Calculated properties

At the r2SCAN level, In3ZrSn3O12 (space group P1, #1) (no spin) shows a cell volume per atom of 12.4 A^3/atom.
According to r2SCAN+rVV10, Bi(HSeO3)(SeO3) (space group Cc, #9) has a cell volume per atom of 14.1 A^3/atom.
At the LDA level, A15 Nb3Al shows a cell volume per atom of 16.6 A^3/atom.
As measured, NH4PbI3 (Pnma) has a volume of 23.46 Å³/atom (293 K, diffraction). At the r2SCAN+rVV10 level, NH4PbI3 (space group Pnma, #62) shows a cell volume per atom of 23.3 A^3/atom.
At the PBEsol level, CdAl4Sb4O (space group R3m, #160) shows a cell volume per atom of 26.7 A^3/atom.
According to r2SCAN, PbBiO2Br (space group Cmcm, #63) has a cell volume per atom of 20.9 A^3/atom.
At the PBEsol level, FeRh3Al2 (space group P4/mmm) shows a cell volume per atom of 13.1 A^3/atom.
According to r2SCAN+rVV10, ordered RbBr0.5Cl2.5 (space group Pmc21, #26) has a cell volume per atom of 29.6 A^3/atom.